r²SCAN predicts that Ag4GaAl2 (P3m1) has an E_hull of 41 meV per atom, an E_coh of 3.08 eV/atom, a N(EF) of 0.27 per eV per atom, a bare Sommerfeld coefficient of 4.48 mJ/(mol K²) and a D_calc of 7.90 g/cm3.
r²SCAN predicts that Li3O4Pt (#13) has an E_hull of 8 meV per atom, an E_coh of 4.22 eV/atom, a N(EF) of 0.17 per eV per atom, a bare Sommerfeld coefficient of 3.20 mJ/(mol K²), a D_calc of 6.47 g/cm3 and a formation energy with SOC of -1.514 eV/atom.
r²SCAN+rVV10 gives CuIn5Se8 (F-43m) an E_hull of 0.0 meV per atom, an E_coh of 3.42 eV/atom, a N(EF) of 0.017 per eV per atom, a bare Sommerfeld coefficient of 0.6 mJ/(mol K²) and a D_calc of 5.99 g/cm3.
r²SCAN+rVV10 gives Cl12TaTl6 (#148) an E_hull of 106 meV per atom, an E_coh of 3.26 eV/atom, a N(EF) of 0.58 per eV per atom, a bare Sommerfeld coefficient of 26.2 mJ/(mol K²), a D_calc of 5.26 g/cm3 and a formation energy with SOC of -1.199 eV/atom.
r²SCAN predicts that IrPd3Zr4 (#6) has an E_hull of 0.0 meV per atom, an E_coh of 6.05 eV/atom, a N(EF) of 0.70 per eV per atom, a bare Sommerfeld coefficient of 13.20 mJ/(mol K²), a D_calc of 9.64 g/cm3 and a formation energy with SOC of -0.775 eV/atom.
r²SCAN+rVV10 predicts that CeYTh2Se4 (P2/m) has an E_hull of 25 meV per atom, an E_coh of 5.92 eV/atom, a N(EF) of 0.71 per eV per atom, a bare Sommerfeld coefficient of 13.36 mJ/(mol K²), a D_calc of 8.20 g/cm3 and a formation energy with SOC of -1.890 eV/atom.
r²SCAN gives Ca2Ga4La (#71) an E_hull of 0.0 meV per atom, an E_coh of 3.44 eV/atom, a N(EF) of 0.50 per eV per atom, a bare Sommerfeld coefficient of 8.26 mJ/(mol K²) and a D_calc of 4.66 g/cm3.
r²SCAN predicts that Ni3Pd13 (#38) has an E_hull of 20 meV per atom, an E_coh of 4.20 eV/atom, a N(EF) of 0.86 per eV per atom, a bare Sommerfeld coefficient of 32.3 mJ/(mol K²) and a D_calc of 11.28 g/cm3.
Experiment gives IrO3Sr (Pnma) a Sommerfeld coefficient of 3 mJ/(mol K²). r²SCAN gives IrO3Sr (#15) an E_hull of 57 meV per atom, an E_coh of 5.28 eV/atom, a N(EF) of 0.37 per eV per atom, a bare Sommerfeld coefficient of 4.35 mJ/(mol K²), a D_calc of 8.86 g/cm3 and a formation energy with SOC of -1.821 eV/atom.
r²SCAN gives IrMoRhV (#47) an E_hull of 43 meV per atom, an E_coh of 6.07 eV/atom, a N(EF) of 0.79 per eV per atom, a bare Sommerfeld coefficient of 7.44 mJ/(mol K²), a D_calc of 13.03 g/cm3 and a formation energy with SOC of -0.358 eV/atom.
r²SCAN predicts that Au3Ca2Y2 (#166) has an E_hull of 97 meV per atom, an E_coh of 3.97 eV/atom, a N(EF) of 0.71 per eV per atom, a bare Sommerfeld coefficient of 11.69 mJ/(mol K²), a D_calc of 7.69 g/cm3 and a formation energy with SOC of -0.758 eV/atom.
r²SCAN predicts that Co2Fe2Ni3 (#12) has an E_hull of 87 meV per atom, an E_coh of 4.73 eV/atom, a N(EF) of 0.88 per eV per atom, a bare Sommerfeld coefficient of 14.49 mJ/(mol K²) and a D_calc of 8.70 g/cm3.
r²SCAN predicts that NiAs-type iron mononitride (FeN) has an E_hull of 172 meV per atom, an E_coh of 4.70 eV/atom, a N(EF) of 0.26 per eV per atom, a bare Sommerfeld coefficient of 1.24 mJ/(mol K²) and a D_calc of 6.69 g/cm3.
Experimentally, TiS2 (C6, P-3m1) has a density of 3.27 g/cm³. Experimentally, TiS2 (CdI2 type, P-3m1) has a cohesive energy of 326.2 kcal/mol. Experimentally, TiS2 (P-3m1) has a Sommerfeld coefficient of 0.81 mJ/(mol K²) (powder, low-temperature heat capacity). r²SCAN predicts that cubic titanium disulfide (TiS2) (#227) has an E_hull of 17 meV per atom, an E_coh of 5.01 eV/atom, a N(EF) of 0.03 per eV per atom, a bare Sommerfeld coefficient of 0.18 mJ/(mol K²) and a D_calc of 3.15 g/cm3.
r²SCAN predicts that Y4AsP2Se (P2/m) has an E_hull of 0.0 meV per atom, an E_coh of 5.55 eV/atom, a N(EF) of 0.21 per eV per atom, a bare Sommerfeld coefficient of 3.92 mJ/(mol K²) and a D_calc of 5.03 g/cm3.
r²SCAN gives GaGeZr4 (#97) an E_hull of 0.0 meV per atom, an E_coh of 5.59 eV/atom, a N(EF) of 0.72 per eV per atom, a bare Sommerfeld coefficient of 10.20 mJ/(mol K²) and a D_calc of 6.96 g/cm3.
r²SCAN gives D022 MoNi3 (#139) an E_hull of 28 meV per atom, an E_coh of 4.92 eV/atom, a N(EF) of 0.75 per eV per atom, a bare Sommerfeld coefficient of 7.12 mJ/(mol K²) and a D_calc of 9.77 g/cm3.
r²SCAN predicts that Ba3AgSn3 (C2/m) has an E_hull of 22 meV per atom, an E_coh of 3.39 eV/atom, a N(EF) of 0.40 per eV per atom, a bare Sommerfeld coefficient of 6.51 mJ/(mol K²), a D_calc of 5.70 g/cm3 and a formation energy with SOC of -0.714 eV/atom.
r²SCAN+rVV10 gives Se8Zr5 (#8) an E_hull of 78 meV per atom, an E_coh of 5.48 eV/atom, a N(EF) of 0.45 per eV per atom, a bare Sommerfeld coefficient of 13.7 mJ/(mol K²) and a D_calc of 5.89 g/cm3.
r²SCAN predicts that TiV3B4 (Pmm2) has an E_hull of 10 meV per atom, an E_coh of 6.34 eV/atom, a N(EF) of 0.30 per eV per atom, a bare Sommerfeld coefficient of 5.68 mJ/(mol K²) and a D_calc of 5.42 g/cm3.
r²SCAN gives AuMoV (#12) an E_hull of 109 meV per atom, an E_coh of 4.61 eV/atom, a N(EF) of 0.53 per eV per atom, a bare Sommerfeld coefficient of 3.72 mJ/(mol K²), a D_calc of 12.07 g/cm3 and a formation energy with SOC of -0.051 eV/atom.
r²SCAN predicts that CCo6Ti2 (#225) has an E_hull of 106 meV per atom, an E_coh of 5.25 eV/atom, a N(EF) of 0.26 per eV per atom, a bare Sommerfeld coefficient of 5.58 mJ/(mol K²) and a D_calc of 8.07 g/cm3.
r²SCAN gives EuH6NaRh (#216) an E_hull of 0.0 meV per atom, an E_coh of 3.10 eV/atom, a N(EF) of 0.15 per eV per atom, a bare Sommerfeld coefficient of 3.15 mJ/(mol K²) and a D_calc of 4.78 g/cm3.
r²SCAN gives Cu3Rh4Sb (#139) an E_hull of 39 meV per atom, an E_coh of 4.62 eV/atom, a N(EF) of 1.06 per eV per atom, a bare Sommerfeld coefficient of 20.00 mJ/(mol K²), a D_calc of 11.01 g/cm3 and a formation energy with SOC of -0.116 eV/atom.
r²SCAN gives BaGeIn3 (#107) an E_hull of 47 meV per atom, an E_coh of 3.06 eV/atom, a N(EF) of 0.23 per eV per atom, a bare Sommerfeld coefficient of 2.75 mJ/(mol K²) and a D_calc of 6.41 g/cm3.
r²SCAN gives Hf2Ti4C3P3 (C2/c) an E_hull of 50 meV per atom, an E_coh of 6.51 eV/atom, a N(EF) of 0.55 per eV per atom, a bare Sommerfeld coefficient of 15.5 mJ/(mol K²), a D_calc of 6.95 g/cm3 and a formation energy with SOC of -1.138 eV/atom.
r²SCAN predicts that Co5Ga6Ru (#65) has an E_hull of 24 meV per atom, an E_coh of 4.13 eV/atom, a N(EF) of 0.21 per eV per atom, a bare Sommerfeld coefficient of 5.9 mJ/(mol K²) and a D_calc of 9.43 g/cm3.
r²SCAN gives HfP4Sc2Ti (#10) an E_hull of 44 meV per atom, an E_coh of 5.59 eV/atom, a N(EF) of 0.47 per eV per atom, a bare Sommerfeld coefficient of 8.80 mJ/(mol K²), a D_calc of 5.18 g/cm3 and a formation energy with SOC of -1.508 eV/atom.
r²SCAN gives Ga3NiY4 (#25) an E_hull of 47 meV per atom, an E_coh of 4.33 eV/atom, a N(EF) of 0.68 per eV per atom, a bare Sommerfeld coefficient of 12.80 mJ/(mol K²) and a D_calc of 5.63 g/cm3.
r²SCAN predicts that Co4GaSi3Sr2 (#99) has an E_hull of 50 meV per atom, an E_coh of 4.32 eV/atom, a N(EF) of 0.37 per eV per atom, a bare Sommerfeld coefficient of 8.7 mJ/(mol K²) and a D_calc of 5.57 g/cm3.
r²SCAN predicts that HfMoZnZr (#99) has an E_hull of 36 meV per atom, an E_coh of 4.98 eV/atom, a N(EF) of 0.86 per eV per atom, a bare Sommerfeld coefficient of 8.12 mJ/(mol K²), a D_calc of 9.72 g/cm3 and a formation energy with SOC of -0.189 eV/atom.
r²SCAN predicts that MgS8Ti3Zr (#166) has an E_hull of 23 meV per atom, an E_coh of 5.10 eV/atom, a N(EF) of 0.35 per eV per atom, a bare Sommerfeld coefficient of 10.8 mJ/(mol K²) and a D_calc of 3.25 g/cm3.